First-principles data

According to DFT (PBEsol), AlB2-type lutetium diboride (LuB2) has an average linear CTE at 300 K of 5.995 ppm/°C, an average Grüneisen parameter at 300 K of 1.256, a heat capacity at constant pressure (300 K) of 53.28 J/(mol K) and a S_298.15 of 49.86 J/(mol K). At the PET-OMAD-S (machine-learned potential) level, cubic LiRhAl2 (space group Fm-3m) shows a lowest optical phonon frequency at Γ (imaginary shown as negative) of 209.9 cm⁻¹, an average linear CTE at 300 K of 12.36 ppm/°C, an average Grüneisen parameter at 300 K of 1.613, a heat capacity at constant pressure (300 K) of 87.36 J/(mol K) and a S_298.15 of 94.44 J/(mol K). At the PBEsol, quasi-harmonic to first order, at constant pressure, with the electrons' part, if any level, rhombohedral LaThP2 (space group R-3m) shows a molar heat capacity Cp at 300 K using the PBEsol functional of 95.2 J/(mol K). According to PET-OMAD-S (machine-learned potential), tetragonal ordered Hf0.75Ti0.25N (space group P4/mmm) has a lowest optical phonon frequency at Γ (imaginary shown as negative) of 100.5 cm⁻¹, an average linear CTE at 300 K of 7.409 ppm/°C, an in-plane (⊥ c) coefficient of linear thermal expansion at 300 K of 8.174 ppm/°C, a linear thermal expansion coefficient parallel to the c axis at 300 K of 5.878 ppm/°C, an average Grüneisen parameter at 300 K of 1.870 and a heat capacity at constant pressure (300 K) of 39.26 J/(mol K). At the DFT (PBEsol) level, delta′-LiAl3 (space group Pm-3m) shows a lowest optical phonon frequency at Γ (imaginary shown as negative) of 214.6 cm⁻¹, an average linear CTE at 300 K of 18.15 ppm/°C, an average Grüneisen parameter at 300 K of 1.576, a heat capacity at constant pressure (300 K) of 91.92 J/(mol K) and a S_298.15 of 97.68 J/(mol K). At the DFT (PBEsol) level, B1 rubidium fluoride (RbF) (at 2 GPa) shows an average linear CTE at 300 K of 23.84 ppm/°C, an average Grüneisen parameter at 300 K of 1.466, a heat capacity at constant pressure (300 K) of 49.22 J/(mol K) and a S_298.15 of 76.40 J/(mol K). In the lab, RbF (Fm-3m) at ambient pressure shows a Grüneisen parameter of 1.41 (298.15 K, thermodynamic) and a heat capacity of 50.6 J/(mol K) (298.15 K). In the lab, RbF (rock-salt, Fm-3m) at ambient pressure shows a linear thermal expansion coefficient of 27 10⁻⁶/K and a standard entropy of 75.3 J/(mol K) (298 K). According to DFT (PBEsol), zinc-blende gallium phosphide (GaP) has an average linear CTE at 300 K of 4.873 ppm/°C, an average Grüneisen parameter at 300 K of 0.700, a heat capacity at constant pressure (300 K) of 43.76 J/(mol K) and a S_298.15 of 52.40 J/(mol K). In experiments on it, the linear thermal expansion coefficient is 5.3 10⁻⁶/K (zincblende, single crystal, 300 K, n-type, 1-8e16 cm-3), the Grüneisen parameter is 0.76 (high-temperature value, thermal expansion), the heat capacity is 43.8 J/(mol K) (298 K) and the standard entropy is 53.2 J/(mol K) (298 K). According to r²SCAN+rVV10, harmonic, at constant volume, hexagonal Rb3BaSbTe (space group P-6m2) (element: Ba) has a harmonic phonon specific heat Cph at 298 K using the r2SCAN functional of 148.2 J/(mol K). At the DFT (PBEsol) level, monoclinic TaAs2 (tantalum diarsenide) (space group C2/m) shows a lowest optical phonon frequency at Γ (imaginary shown as negative) of 123.9 cm⁻¹, an average linear CTE at 300 K of 6.635 ppm/°C, an average Grüneisen parameter at 300 K of 1.324, a heat capacity at constant pressure (300 K) of 70.50 J/(mol K) and a S_298.15 of 91.29 J/(mol K). At the DFT (PBEsol) level, tetragonal ordered YCd0.5Hg0.5 (space group P4/mmm) shows an average linear CTE at 300 K of 13.33 ppm/°C, an average Grüneisen parameter at 300 K of 1.642, a heat capacity at constant pressure (300 K) of 51.32 J/(mol K) and a S_298.15 of 96.22 J/(mol K). At the DFT (PBEsol) level, Be4Te3S (space group P-43m) shows an average linear CTE at 300 K of 7.461 ppm/°C, an average Grüneisen parameter at 300 K of 0.892, a heat capacity at constant pressure (300 K) of 162.24 J/(mol K) and a S_298.15 of 190.48 J/(mol K). At the DFT (PBEsol) level, B1 lead selenide (PbSe) shows an average Grüneisen parameter at 300 K of 2.192, a heat capacity at constant pressure (300 K) of 51.04 J/(mol K) and a S_298.15 of 101.44 J/(mol K). When it is measured, the Grüneisen parameter is 1.65 (NaCl type), the heat capacity is 50.2 J/(mol K) (cubic, 298 K) and the standard entropy is 24.2 cal/(mol K) (298 K).